Computed values

At the HSE06 level, TmCuGe in P63/mmc shows an intrinsic σ/τ at room temperature of 190 ×10¹⁸ per Ω m s, an intrinsic σ/τ at 600 K of 190 ×10¹⁸ per Ω m s and an intrinsic σ/τ at 900 K of 190 ×10¹⁸ per Ω m s. At the r2SCAN with HSE06 band edges level, a Ba self-interstitial (Ba_i) in ordered Ba1.5Ca0.5Si in No. 72 (remark: further charges may be stable) shows an E(2+/1+) - E_VBM of 0.33 eV, an E_CBM - E(2+/1+) of 0.01 eV, an E(1+/0) - E_VBM of 0.34 eV and a donor ionization energy (1+/0) of 0.00 eV. Experimentally, BeTe (zincblende, F-43m) has a band gap of 2.7 eV. At the DD-r2SCANH level, wurtzite beryllium telluride shows a theoretical E_gap of 3.22 eV. At the PBEsol level, ordered Cu2ZnSn0.5Ge0.5Se4 in No. 5 (at 0.5 GPa) shows a theoretical E_gap of 0.00 eV. At the r2SCAN level, Zn3Al2Cr12Se24 in I-4m2 shows a shortest Al–Se bond length of 2.39 Å, a shortest Zn–Se bond length of 2.45 Å and a shortest Cr–Se bond length of 2.48 Å. At the r2SCAN level, RuOsTe4 in No. 10 shows a theoretical smallest same-k valence-to-conduction gap with SOC of 1.20 eV. According to r2SCAN, Y6Cu5Au in No. 65 has an average Y Bader charge of 1.55 e, an average Cu Bader charge of -1.46 e and an average Au Bader charge of -2.00 e. At the r2SCAN level, Ca2Ru3Ir2B4 in No. 69 shows a density of states at the Fermi level of 0.55 per eV per atom. At the r2SCAN level, Ba3SrCa5 in No. 193 shows a Ba 5p orbital occupancy per atom of 6.0 and an occupied Ba 5p band centre relative to E_F of -14.47 eV. At the r2SCAN with HSE06 band edges level, a substitutional As impurity at the Si site (AsSi) in BaRh2Si9 in No. 15 (site 4e at 0 0.75 0.25, in the growth that favours it most) (remark: further charges may be stable) shows an E_form (E_F at midgap) of 0.94 eV. When BiFeO3 (R3c) is measured, the density is 8.33 g/cm³ (rhombohedral R3c, powder, X-ray density, XRD Rietveld). At the r2SCAN+U+rVV10 level, alpha-BFO shows a ρ_calc of 8.42 g/cm3 and an energy relative to competing phases of -6 meV atom⁻¹. At the r2SCAN with HSE06 band edges level, a substitutional N impurity at the O site (NO) in magnesium aluminum oxide in No. 63 (site 4a at 0 0 0) (remark: further charges may be stable) shows an acceptor ionization energy (0/1-) of 2.43 eV and an E_CBM - E(0/1-) of 4.69 eV. According to r2SCAN, ordered Sr0.5Ca0.5SnO3 in No. 26 (at 600 K) has a third- to second-order force ratio F_3/F_2 in percent at classical thermal displacements of 21, a 4ph percentage of the scattering rate of heat-carrying modes of 15 and a coherence contribution to lattice thermal conductivity in percent of 27. At the r2SCAN level, MgZr3Pt2 in No. 123 shows an incompressibility of 127 GPa. According to r2SCAN, Rb3Y2(BO3)3 in Pna21 has an average Rb Bader charge of 0.86 e, an average Y Bader charge of 2.28 e, an average B Bader charge of 2.39 e and an average O Bader charge of -1.59 e. According to r2SCAN with spin–orbit coupling, TaNb2VTe8 in R3m has a magneto-crystalline anisotropy energy density K_MCA of -5.98 MJ/m³, a magnetic anisotropy energy (MAE) of -3.0 meV per magnetic atom and a spin contribution to the magnetization of 0.13 T. As measured, CdSb (Pbca) has a formation enthalpy of -14.4 kJ/mol (298 K). At the RPBE level, cadmium antimonide in No. 61 shows a heat of formation of -0.07 eV atom⁻¹. Experiment gives CaO (Fm-3m) a cohesive energy of 5.505 eV per atom. Experiment gives CaO (lime, cubic, Fm-3m) a density of 3.32 g/cm³. According to r2SCAN, quicklime in No. 221 has a ρ_calc of 3.81 g/cm3, an energy relative to competing phases of 477 meV atom⁻¹ and a crystal binding energy relative to isolated atoms of 5.20 eV atom⁻¹. At the r2SCAN level, Nb14WSb in No. 65 shows a L* of 80, an a* value of 2, a CIE 1976 b* coordinate of 4 and a CIE 1976 a,b chroma of 4. Experimentally, HfRe2 (P63/mmc) has a band gap of 0 eV (C14, a metal, no gap). At the r2SCAN level, HfRe2 in No. 194 shows a theoretical E_gap with SO coupling of 0.00 eV. According to r2SCAN+rVV10, C2H8Br3CuNO in No. 2 has a vibrational free energy F_vib at T = 50 K of 198 meV atom⁻¹, a vibrational free energy F_vib at T = 100 K of 195 meV atom⁻¹, a vibrational free energy F_vib at T = 200 K of 184 meV atom⁻¹, a vibrational free energy F_vib at T = 298 K of 167 meV atom⁻¹, a vibrational free energy F_vib at T = 600 K of 94 meV atom⁻¹ and a vibrational free energy F_vib at T = 1000 K of -42 meV atom⁻¹. According to r2SCAN, a substitutional Ni impurity at the Cr site (NiCr) in CrPt2Pd in No. 123 (1 in 8) (remark: doubtful) has a DOS within ~0.4 eV of E_F of 1.205 states/eV per atom and a net spin magnetization integrated over the cell of 23.48 μ_B. At the r2SCAN level, AuGeAs in No. 5 shows an electric field gradient (EFG) V_zz at germanium nuclei of 6.36 ×10²¹ V/m², an absolute value of the nuclear quadrupole coupling constant of germanium of 30.1 MHz, a highest Ge NQR frequency of 5.02 MHz, an electric field gradient (EFG) V_zz at arsenic nuclei of 10.8 ×10²¹ V/m² and a quadrupole asymmetry parameter for arsenic of 0.27. At the r2SCAN+rVV10 level, amorphous Ga75Ge25 oxide (remark: a learned potential made the glass) shows a Cahill–Pohl κ_min at room temperature of 1.0 W m-1 K-1, a Cahill–Pohl κ_min in the high-temperature limit of 1.2 W m-1 K-1, a compressional wave velocity of 5.36 km/s and a transverse sound velocity of 2.86 km/s. According to HSE06 with spin–orbit coupling, electrons in D024 HfPt3 in P63/mmc has a maximum PF/τ at room temperature of 0.64 ×10¹⁰ W/(m K² s), a maximum PF/τ at 600 K of 1.7 ×10¹⁰ W/(m K² s) and a maximum PF/τ at 900 K of 2.4 ×10¹⁰ W/(m K² s). According to r2SCAN, the (01-1) surface plane of Gd5Y11O24 in No. 1 (O-terminated, with GdO, O and Y2O beneath, from the bulk band edges) has a surface ionization potential (IP) of 5.07 eV. According to r2SCAN, antiperovskite Ca3SnO has a G-modulus of 52 GPa and a Young's modulus of 121 GPa. According to r2SCAN+rVV10, Na2HgGeS4 in No. 82 has an occupied S 3p band center relative to the valence band maximum of -1.77 eV. At the r2SCAN level, Ba2ZnS2F2 in No. 115 shows a bulk-to-shear modulus ratio of 1.91, a longitudinal speed of sound of 4.54 km/s, a shear-wave speed c_s of 2.52 km/s, a v_m of 2.80 km/s, a Debye temperature T_D of 300 K and a minimum lattice thermal conductivity of 0.69 W m-1 K-1. At the r2SCAN level, Rh2Pt5 in No. 12 shows a maximum ρλ over the transport axes of 6.99 ×10⁻¹⁶ Ω m² and a transport spin polarization P_t of 8 %. According to HSE06, LaEuBr4 in No. 15 has a theoretical E_gap of 0.00 eV. At the r2SCAN level, LiBa4Sb3O12 in No. 229 shows a theoretical E_gap with SO coupling of 2.48 eV.